Computed values

With r2SCAN meta-GGA, we obtain for Hf4N5 (I4/m) a G of 150 GPa, a modulus of elasticity in tension of 369 GPa, a Poisson ratio of 0.23, a density ρ of 11.5 g/cm³, a hydrostatic bulk modulus of 225 GPa and an elastic anisotropy index Aᵁ of 0.14. Calculations on Sr23CaHf4O32 (Cmmm) with r2SCAN meta-GGA yield a G of 59 GPa and a modulus of elasticity in tension of 147 GPa. Calculations on Co3H (No. 194) with r2SCAN meta-GGA yield a G of 116 GPa and a modulus of elasticity in tension of 296 GPa. Calculations on Li2Cu4AlSi (No. 123) with r2SCAN meta-GGA yield a G of 56 GPa and a modulus of elasticity in tension of 143 GPa. Calculations on ZnSe2 (P-421m) with r2SCAN meta-GGA yield a G of 15 GPa and a modulus of elasticity in tension of 35 GPa. With r2SCAN meta-GGA, we obtain for NbIr8 (I4/mmm) a G of 217 GPa, a modulus of elasticity in tension of 541 GPa, a Poisson ratio of 0.25, a density ρ of 20.7 g/cm³, a hydrostatic bulk modulus of 355 GPa and an elastic anisotropy index Aᵁ of 0.25. With r2SCAN meta-GGA, we obtain for Tl3Sr2YO8 (P21/m) a G of 51 GPa and a modulus of elasticity in tension of 133 GPa. With r2SCAN meta-GGA, we obtain for Mg2RhAs (No. 194) a G of 44.6 GPa and a modulus of elasticity in tension of 116 GPa. Calculations on Na3MgMn2O6 (No. 1) with r2SCAN+U yield a G of 78.6 GPa, a modulus of elasticity in tension of 193 GPa, a Poisson ratio of 0.23, a density ρ of 4.02 g/cm³, a hydrostatic bulk modulus of 117 GPa and an elastic anisotropy index Aᵁ of 0.30. Calculations on Ba8AuO2 (C2/m) with r2SCAN+rVV10 yield a G of 4.7 GPa, a modulus of elasticity in tension of 12.2 GPa, a Poisson ratio of 0.30, a density ρ of 3.95 g/cm³, a hydrostatic bulk modulus of 9.9 GPa and an elastic anisotropy index Aᵁ of 1.3. With r2SCAN meta-GGA, we obtain for ordered In0.75Al0.25Se (No. 156) a G of 12 GPa and a modulus of elasticity in tension of 30 GPa. With r2SCAN meta-GGA, we obtain for full-Heusler Co2FeSi a G of 124 GPa and a modulus of elasticity in tension of 315 GPa. As measured, In2Se3 (P63/mmc) has a density of 5.67 g/cm³. As measured, In2Se3 (beta' (monoclinic, layered), C2/m) has a bulk modulus of 41.7 GPa (powder, synchrotron XRD in diamond anvil cell). With r2SCAN+rVV10, we obtain for diindium triselenide (No. 109) a G of 9.9 GPa, a modulus of elasticity in tension of 25.4 GPa, a Poisson ratio of 0.28, a density ρ of 4.67 g/cm³, a hydrostatic bulk modulus of 18.6 GPa and an elastic anisotropy index Aᵁ of 2.4. With r2SCAN meta-GGA, we obtain for hexagonal antiperovskite Ba3SbN a G of 13 GPa and a modulus of elasticity in tension of 34 GPa. With r2SCAN+rVV10, we obtain for Sr(HSeO3)2 (P-1) a G of 17.4 GPa, a modulus of elasticity in tension of 44.4 GPa, a Poisson ratio of 0.28, a density ρ of 3.87 g/cm³, a hydrostatic bulk modulus of 28.8 GPa and an elastic anisotropy index Aᵁ of 2.4. Calculations on Sc3AuO (No. 140) with r2SCAN+rVV10 yield a G of 74 GPa and a modulus of elasticity in tension of 186 GPa.